First-principles data

Crystal; Space group; Case; measured; Functional; Remark; Result
NiZnP₂O₇; P1̄, no. 2; calculated at 600 K; -; r2SCAN+U; -; "frequency at 50% cumulative lattice thermal conductivity for 100 nm grains 76 cm-1; frequency at 90% cumulative lattice thermal conductivity for 100 nm grains 375 cm-1"
TlCs₄I₄Cl; I4, no. 79; -1.6% uniaxial strain parallel to [100]; -; PET-OMAD-S (machine-learned potential); -; softest optical mode frequency at q = 0 (negative if unstable) 19.51 cm-1
C₆H₄KN₃O₃S; P2₁2₁2₁, no. 19; -; -; r2SCAN+rVV10; -; bulk modulus B 21 GPa
monolayer PdSe2 on IrO2(110); -; -; -; r2SCAN+rVV10; -; "energy per unit area to separate the interface into unrelaxed slabs 0.957 J m⁻²; monolayer–substrate separation 1.74 Å; work function Φ of the contact 6.04 eV; VL shift on addition of the two-dimensional layer -0.959 eV"
C₉H₁₆O₃; P2₁, no. 4; -; -; r2SCAN+rVV10 shifted to the HSE06 gap; -; "long-wavelength refractive index 1.56; optical permittivity ε_opt 2.45; real refractive index (589 nm) 1.58; birefringence in the long-wavelength limit 0.051; birefringence (λ = 589 nm) 0.054; Vd 71"
ZnSr₂O₃ (001); C2/c, no. 15; 11.8-Å-thick slab; -; HSE06; -; specific surface energy 0.98 J m⁻²
In₂AgLiSe₂S₂; C2, no. 5; -; -; AM05; -; "largest normal-mode wavenumber at the simulation cell's Brillouin-zone center 371.7 cm-1; formation energy referenced to the I4̄ phases of LiAgIn₂S₄ and LiAgIn₂Se₄ 1.238 meV atom⁻¹"
Au/CdSe (101̄0) contact; -; -; -; r2SCAN; -; interface energy per unit area 0.53 J m⁻²
CuO; Pm-3m; -; CuO (C2/c): ordered moment = 0.64 μB (for Cu); r2SCAN+U; -; "maximum on-site magnetic moment 0.51 Bohr magnetons; saturation magnetization 0.00 T; magnitude of the spin polarisation P at the Fermi energy 0.00 %; energy advantage of parallel spin alignment over the best alternative arrangement -107 meV per magnetic atom"
Tl3RhO3; P21/m; -; -; r2SCAN+rVV10; -; "electric field gradient Vzz at Rh -5.20 ×10²¹ V/m²; EFG asymmetry parameter η at the Rh site 0.13"
MnTaGe (101̄1); P6̄2m, no. 189; -; -; r2SCAN; -; specific surface energy 2.20 J m⁻²
Hf2SnS4Se2; P-3m1; +1.8% shear strain between [0001] and [1-100]; -; rVV10; -; softest optical mode frequency at q = 0 (negative if unstable) 15.13 cm-1
C₁₅H₁₅BrN₄; P2₁/m, no. 11; -; -; r2SCAN+rVV10; -; "ΔE_hull 211 meV atom⁻¹; E_coh per atom 4.93 eV per atom; D_calc 1.60 g/cm^3"
MgFeCrO4; P4122; -; -; r2SCAN+U; -; effective mass of electrons 32.00 m0
Bi₃O₄F; R3̄m, no. 166; holes; -; HSE06+SOC; -; "maximum S²σ/τ at 300 K 25 ×10¹⁰ W/(m K² s); maximum S²σ/τ at 600 K 40 ×10¹⁰ W/(m K² s); maximum S²σ/τ at 900 K 45 ×10¹⁰ W/(m K² s)"
AuAg₂Mg₃Sc₂; P4̄m2, no. 115; -; -; r2SCAN; -; "lightness in the CIE L*a*b* color space 76; CIE 1976 a* coordinate 1; b* 4; CIELAB chroma C* 4"
ordered Hg₀.₂Zn₀.₈S₀.₆Se₀.₄; Imm2, no. 44; -1.2% isotropic strain within the (100) plane; -; Stillinger-Weber (force field); -; "strain energy 2.425 meV atom⁻¹; average in-plane stress (tensile positive) -1.477 GPa"
bixbyite In₂O₃; Ia3̄, no. 206; Zn_In-Zr_In associate; -; HSE06; the host may rearrange around Zn_In(+1); pairing energy for (Zn_In–Zr_In)⁺² from Zn_In⁺¹ + Zr_In⁺¹ (positive = bound) -0.25 eV
WNi5Rh2; C2/m; -; -; r2SCAN; -; "W 5d orbital occupancy per atom 4.9; W 5d-band center vs. EF (occupied states) -3.60 eV; Ni 3d orbital occupancy per atom 8.8; Ni 3d-band center vs. EF (occupied states) -2.09 eV; Rh 4d orbital occupancy per atom 8.3; Rh 4d-band center vs. EF (occupied states) -3.24 eV"
Nb6VMo; I4/mmm; -; -; r2SCAN; -; "hyperbolic spectral bandwidth Δ(ħω) 0.00 eV; average interband ε₂ between 800 and 2500 nm 48"
In₂Cs₄S₅; P1̄, no. 2; -; -; r2SCAN+rVV10; -; "Cs 5p orbital occupancy per atom 5.9; cesium 5p band centre (filled states only, valence band top at zero) -7.74 eV; In 5s orbital occupancy per atom 0.9; indium 5s band centre (filled states only, valence band top at zero) -5.73 eV; In 5p orbital occupancy per atom 1.6; S 3p orbital occupancy per atom 5.0"
Bi₂Pt₂Pd; R3̄m, no. 166; +2% isotropic strain within the (0001) plane; -; OFR2; -; "average DOS within approximately ±0.2 eV of the Fermi level 0.447 states/eV per atom; strain energy 8.422 meV atom⁻¹; average in-plane stress (tensile positive) 3.114 GPa"
BaLaNi2Bi2; P-3m1; -; -; PBEsol; -; "elastic tensor component C33 70.84 GPa; elastic tensor component C44 30.69 GPa; Hill-averaged Poisson ratio 0.348; longitudinal wave velocity of the polycrystalline aggregate 3.263 km/s; shear sound speed (polycrystalline) 1.575 km/s; Debye characteristic temperature from elastic data 177.0 K"
LaHfNO2; Pmma; at 7.5 GPa; -; PBEsol; -; hole eff. mass (directional harmonic avg.) 0.567 m0
La3CuGeSe7; P63; Cu on La's site; -; HSE06; -; "(+2/+1) defect level above the top of the valence band 0.01 eV; (+2/+1) defect level below the bottom of the conduction band 2.14 eV; donor ionization energy (+1/0) 1.94 eV; (0/−1) defect level below the bottom of the conduction band 1.93 eV"
NbScLaNaO₆; C2/m, no. 12; -; -; HSE06; -; theoretical bandgap 4.67 eV
SnTiSe₄; P2/c, no. 13; sheet, 1-layer; -; LDA; -; CBM depth below vacuum 5.64 eV
Ga₂Pd₉Mg; P4/mmm, no. 123; -; -; r2SCAN; -; "electric field gradient Vzz at Mg 0.14 ×10²¹ V/m²; EFG asymmetry parameter η at the Mg site 0.00; absolute value of eQV_zz/h at the magnesium nucleus 0.658 MHz; frequency of the uppermost Mg NQR line 0.197 MHz; electric field gradient Vzz at Ga -0.42 ×10²¹ V/m²; EFG asymmetry parameter η at the Ga site 0.00"
Hg₂CuF₈; C2/m, no. 12; -; -; r2SCAN; -; magnetic moment per atom 0.00 μ_B/atom
CuAgBaSe₂; Cmme, no. 67; -; -; TM; -; theoretical smallest direct gap 1.343 eV
CrMoNb₆; I4/mmm, no. 139; -; -; r2SCAN; -; magnetic moment per atom 0.14 μ_B/atom
PdPtTa₂; Cmmm, no. 65; -; -; PET-MAD-S 1.6 (machine-learned potential); -; bulk modulus B 220 GPa